r²SCAN+rVV10 run on Fd-3m MgCu2(100) on P42/mnm SnO2(100) (remark: this method failed a lab check: work of separation) finished: work of separation W_sep = 2.48 J m-2
r2SCAN run on Pd6Pt2Cu (space group C2/m) finished: E_f = 0.01 eV atom⁻¹
r²SCAN+rVV10 run on CsTlAgCl4 (space group Cmcm) finished: R(450 nm) = 8 %, R(550 nm) = 4 %, R(633 nm) = 10 %, R(650 nm) = 10 %
r2SCAN run on PdMg8 (space group I4/mmm, #139) finished: R(450 nm) = 85 %, R(550 nm) = 85 %, R(633 nm) = 84 %, R(650 nm) = 84 %
r²SCAN+SOC run on RuKF6 (space group R-3m, #166) finished: orbital contribution to the F magnetic moment with spins oriented along the c axis = 0.004 Bohr magnetons, μ_orb of F (spins ∥ a) = 0.004 Bohr magnetons
r2SCAN run on ZrSiP2 (space group Pm) finished: real dielectric function ε1(633 nm) = 16, imaginary relative permittivity (2nk) at 633 nm = 12
r2SCAN run on CoPd4In (space group Cmmm), on the lattice of AuPd4In finished: longitudinal wave speed cL in a polycrystal = 4.003 km/s, vt (polycrystal) = 1.894 km/s, θD from elastic constants = 251.4 K
r2SCAN run on PdAs2 (space group Pa-3) finished: Fermi-level DOS projected onto Pd 4d orbitals (per eV per Pd atom) = 0.088, Fermi-level DOS projected onto As 4s orbitals (per eV per As atom) = 0.020, Fermi-level DOS projected onto As 4p orbitals (per eV per As atom) = 0.15
r2SCAN run on Be2RaH6 (space group C2/c, #15) finished: energy offset between the first and second valence bands = 0.18 eV
r2SCAN run on tetragonal TiPbO3 finished: ε∞ = 5.94, lattice contribution to the static dielectric constant = 34.2, n = 2.44, birefringence = 0.065, optical reflectivity at photon energies below Eg = 0.175, electronic contribution to the polarizability = 9.83 Å³ per formula unit [measured: electronic permittivity = 7 (300 K), refractive index = 2.668 (ceramic, at 633 nm, 300 K, ellipsometry)]
r²SCAN+rVV10 run on RuCsH2Cl8 (space group C2/m, #12) finished: hole mass along the a-axis = 2.4 m₀, hole effective mass along b = 5.0 m₀
r²SCAN+SOC run on TaCrSr2O6 (space group Fm-3m, #225) finished: MAE/V = -0.029 MJ/m³, magnetocrystalline anisotropy (MCA) = -0.023 meV per magnetic atom